Bi2O2Se (I4/mmm): theory against experiment

Volume
- calculated, MS2: 18.24 Å³/atom
- calculated, PBE0: 18.39 Å³/atom
- calculated, PBEsol+D3(BJ): 18.03 Å³/atom
- calculated, PBEsol+D3: 18.44 Å³/atom
- calculated, rMS-RPBEl: 18.91 Å³/atom
- calculated, r²SCAN: 18.62 Å³/atom
- calculated, HSE: 18.39 Å³/atom
- calculated, GGA-PBEsol: 18.23 Å³/atom
- calculated, LDA: 18.13 Å³/atom
- calculated, MS0: 18.57 Å³/atom
- calculated, LAK: 19.68 Å³/atom
- calculated, r2SCAN+D4: 18.39 Å³/atom
- calculated, SevenNet-l3i5+D3(BJ) (machine-learned potential): 18.44 Å³/atom
- calculated, GGA-PBE: 19.13 Å³/atom
- measured: 18.49 Å³/atom (diffraction)

Entropy at 300 K
- calculated, GGA-PBEsol: 170.2 J/(K mol Bi2O2Se)
- measured: 180 J/(mol K) (standard entropy, at 298 K, from decomposition pressures)

Thermal expansion at 300 K
- calculated, GGA-PBEsol: 16.54 10⁻⁶/K
- measured: 28.2 10⁻⁶/K (along c, 298 to 398 K, X-ray diffraction)